- barium zirconate (R-3c): r2SCAN (remark: without LO-TO splitting) highest Γ-point phonon frequency 799 cm⁻¹ [lab value: BaZrO3 (cubic perovskite, Pm-3m): highest zone-centre phonon = 516 cm⁻¹ (single crystal, infrared reflectivity with Kramers-Kronig analysis)]
- NiMg2Y (Cmcm): r2SCAN electronic DOS at the Fermi energy 0.58 per eV per atom
- Ti5Mn2Mg3N10 (Cm): r2SCAN ΔHf -1.44 eV per atom
- AgNCO (Cmcm), at 2 GPa: EV93 calculated electronic band gap 1.93 eV [lab value: AgNCO (Cmcm) at ambient pressure: optical gap = 4.0 eV (optical)]
- SrCa6Mg5 (Cmmm): r2SCAN R(450 nm) 60 %, R(550 nm) 64 %, R(633 nm) 69 %, R(650 nm) 70 %
- CaZr(BO3)2 (R-3), electrons: HSE06 + spin-orbit coupling Seebeck coefficient (1e+18 cm⁻³ doping, 300 K) -673 uV/K, Seebeck coefficient (1e+19 cm⁻³ doping, 300 K) -475 uV/K, Seebeck coefficient (1e+20 cm⁻³ doping, 300 K) -280 uV/K, Seebeck coefficient (1e+21 cm⁻³ doping, 300 K) -112 uV/K
- AuMo2Se4 (Fd-3m), on the lattice of Cr2AuSe4: r2SCAN+rVV10 density of states within about 0.4 eV of the Fermi energy 0.430 states/eV per atom, spin polarization near EF 67.79 %, maximum spin magnetic moment on a single atom 2.067 μ_B
- V3O4F2 (Pc): HSE06 calculated electronic band gap 1.75 eV
- Cu2CdSiTe2S2 (Fmm2), self-trapped hole: r2SCAN (remark: no self-trapped carrier was found) trapping energy 0.00 eV
- Al6CuLa2Si4 (R-3m): r2SCAN elastic constant C11 161 GPa, elastic constant C12 43.1 GPa, elastic constant C13 49.3 GPa, elastic constant C33 156 GPa, elastic constant C44 52.6 GPa, elastic constant C14 14.2 GPa
- CrNaF6 (110) surface (R-3): r2SCAN+U surface formation energy 0.12 J/m²
- C6H7NO5 (P-1): r2SCAN+rVV10 energy above hull (E_hull) 173 meV per atom, E_coh per atom 4.91 eV per atom, density 1.75 g/cm^3
- MnFeNi2 (R3m): PBEsol (remark: doubtful) frequency of the lowest Γ-point optical mode (negative values denote imaginary frequencies) 114.1 cm⁻¹
- W4Nb4Ta (I4/mmm): r2SCAN average atomic basin volume of tantalum from Bader analysis 15.2 Å3, average atomic basin volume of niobium from Bader analysis 15.6 Å3, average atomic basin volume of tungsten from Bader analysis 18.7 Å3
- defect chalcopyrite zinc aluminum telluride, carriers: holes: PBEsol, with the gap widened to HSE06's ion-clamped dielectric constant (Eg increased to the HSE06 value) 7.1, static relative permittivity εr with the bandgap opened to match HSE06 9.6
- ZnBi8La8Ca7Ba8O48 (C2/m): r2SCANh ΔHf -2.56 eV per atom
- Ba2Cu3F10 (C2/m): r2SCAN energy above hull (E_hull) 22 meV per atom, E_coh per atom 4.42 eV per atom, density 5.34 g/cm^3
- C16H12O (P-1): r2SCAN r2SCAN band gap without spin-orbit coupling 3.08 eV
- C7H5CuN6S (P21/c): r2SCAN+rVV10 S NQCC (absolute value) 35.5 MHz, highest nuclear quadrupole resonance frequency of sulfur 17.9 MHz
- CdMn3N (Pm-3m): PET-OMat-S (machine-learned potential) (remark: not the ground state) longitudinal acoustic velocity (polycrystalline average) 4.497 km s⁻¹, aggregate shear-wave velocity VS 2.029 km s⁻¹, Debye temperature from elastic constants 290.1 K
- ordered Mg0.5Hg0.5S (Pmc21): GW (G₀W₀@r2SCAN) calculated electronic band gap 2.42 eV
- Mn3ZnF8 (C222): r2SCAN+U bulk elastic modulus 50 GPa
- Mo3CoB3 (Cmcm), (001) surface, ending in Co over MoB: r2SCAN electron work function 4.52 eV
- InGaZnO4 (P2/m), Ga on Zn's site next to a vacancy of In, an ordered alloy: r2SCAN (remark: the host may rearrange around Ga_Zn–v_In(+1); Ga_Zn–v_In can rearrange into a lower defect) (1+/1-) CTL above the VBM -0.09 eV